Calculated properties

- Re3Os in Pm-3n: PET-OMat-S (machine-learned potential) cell volume per atom 15.1 Å3/atom
- LiCoGeO$_4$ in Imma: r2SCAN+U cell volume per atom 9.3 Å3/atom
- 3C-silicon carbide, +3% [111] uniaxial strain: vdW-DF-cx cell volume per atom 10.9 Å3/atom; vs experimental value: unstrained SiC (F-43m): volume = 10.35 Å³/atom (diffraction)
- AgAlH$_4$ in I-4: DFT (r2SCAN) cell volume per atom 13.6 Å3/atom
- CeOs$_2$Ir$_2$B$_4$ in P-4: DFT (PBE) cell volume per atom 12.9 Å3/atom
- magnesium antimonate (MgSb$_2$O$_6$) in P4$_2$/mnm: DFT (r2SCAN) cell volume per atom 11.2 Å3/atom; vs experimental value: volume = 10.97 Å³/atom (diffraction)
- CsSb2F7 in C2: DFT (r2SCAN) cell volume per atom 18.8 Å3/atom; vs experimental value: CsSb2F7 (C2/c): volume = 18.58 Å³/atom (diffraction)
- half-Heusler LuPtSb in F-43m: LAK cell volume per atom 23.6 Å3/atom
- HfCl2 in Pnma: r2SCAN+D3 cell volume per atom 21.9 Å3/atom
- SnSi3 in P3m1: RPBE cell volume per atom 24.5 Å3/atom
- Cd$_2$SnBi$_3$ in Imm2: DFT (r2SCAN) cell volume per atom 37.4 Å3/atom
- niobium tetraiodide (NbI$_4$) in Cmc2$_1$: r2SCAN+D4 cell volume per atom 37.6 Å3/atom
- hexagonal diamond silicon, 2 GPa: DFT (PBEsol) cell volume per atom 19.6 Å3/atom; vs experimental value: Si (Fd-3m) at ambient pressure: volume = 20.02 Å³/atom (diffraction)
- Zr4Ir7Sn6 in Im-3m: DFT (PBE) cell volume per atom 18.8 Å3/atom
- WTiC$_2$ in P-4m2: DFT (PBE) cell volume per atom 13.0 Å3/atom
- Ca$_2$SO in P4/mmm: PET-MAD-S 1.6 (machine-learned potential) cell volume per atom 19.0 Å3/atom